compound; space group; system; functional; remark; result; experiment
Ta₃Pb₅O₁₂F; P6₃/m, #176; -; r²SCAN; -; "D_calc 8.14 g/cm³; formation energy ΔEcp relative to the most competing phases 145 meV per atom; cohesive energy (E_coh) 5.68 eV per atom"; -
Ga₄GeAs₃; P-43m, #215; -; r²SCAN; -; bulk modulus K 68 GPa; -
Ir₆RuTi; P4/mmm, #123; -; PBEsol; -; "lowest ω_opt(Γ) (< 0 if imaginary) 119.0 1/cm; ρph(300 K) in the ab plane 15.28 micro-ohm cm; e-ph resistivity at room temperature (I ∥ c) 14.26 micro-ohm cm; electron-phonon coupling constant λ 0.440; electron mean free path at room temperature 5.410 nm"; -
MgCeNa₂Se₄; P2/m, #10; -; r2SCAN+rVV10; -; "convex hull distance ΔE_hull 16 meV per atom; cohesive energy (E_coh) 4.00 eV per atom; D_calc 4.47 g/cm³"; -
GdCuCd7Zn7Te8Se8; Cm; -; r2SCAN+rVV10; the magnetic order is undecided; "largest atom-resolved magnetic moment 6.99 μ_B; saturation magnetic polarisation Js 0.09 T; energy of the lowest non-ferromagnetic order relative to the ferromagnetic state 0.0 meV per magnetic atom"; -
InSrBa; I4mm, #107; -; r²SCAN; -; "Ba-5d N(EF) per eV per Ba atom 0.57; Sr-4d N(EF) per eV per Sr atom 0.38; In-5s N(EF) per eV per In atom 0.043; In-5p N(EF) per eV per In atom 0.53"; -
Ba₃As₂S₈; P-3m1, #164; -; r2SCAN+rVV10; -; "G 20.0 GPa; E 51.2 GPa; Poisson's ratio (μ) 0.28; D_calc 3.95 g/cm³; K 38.1 GPa; universal anisotropy index A^U 0.67"; -
Ba3Au2P4; C2/m; -; r2SCAN+rVV10; -; E_f -0.9 eV per atom; -
AgIn5Se8; P-42m; electrons; r2SCAN + SOC; The undoped crystal's own electrons and holes change the coefficient by 10 μV/K or more up to 10¹⁸ per cm³ at 900 K, and the second set's often at heavier doping and lower temperature too. Those values hang on the gap, and on giving electrons and holes the same relaxation time. r2SCAN usually makes a gap too narrow. HSE06 gives these bands a gap of 1.18 eV; "S (900 K, doping 1e+18 cm⁻³) -290 uV/K; S (900 K, doping 1e+19 cm⁻³) -203 uV/K; S (900 K, doping 1e+20 cm⁻³) -78 uV/K"; -
BiLaSe; P4/nmm, #129; -; r²SCAN; -; mean atomic volume 30 Å³ per atom; -
Zn₄CaO₅; I4/mmm, #139; -; DD-RSH-CAM; -; calculated lowest direct band-gap energy E_dir 4.514 eV; -
GaPd₂; P6₃/mmc, #194; -; r²SCAN; -; E_f -0.6 eV per atom; GaPd2 (Pnma): formation enthalpy -193 kJ/mol (by high-temperature direct synthesis calorimetry)